r2SCAN+rVV10 gives Sn$_2$CaSrS$_4$ [P2/m] a volume per atom of 25.1 Å³ per atom.
DFT-PBEsol predicts that AcHgTl [P63mc] has a volume per atom of 29.5 Å³ per atom.
r2SCAN+rVV10 gives Rb3Mn2Se4 [C2/c] a volume per atom of 31.2 Å³ per atom.
MS2 gives Sn$_4$Ge$_3$Si$_3$ [Imm2] a volume per atom of 26.4 Å³ per atom.
DFT-r2SCAN gives In$_2$AgSc$_3$ [P4/mmm] a volume per atom of 21.6 Å³ per atom.
r2SCAN+rVV10 predicts that AlAsO$_4$ [P2/c] has a volume per atom of 8.8 Å³ per atom. Experiment gives AlAsO4 (P3121) a volume of 13.61 Å³/atom (173 K, diffraction).
DFT-PBEsol gives ZrNb3C4 [Pmmm] a volume per atom of 11.4 Å³ per atom.
N12 predicts that Sn$_4$GeS$_4$Se [R3m] has a volume per atom of 24.4 Å³ per atom.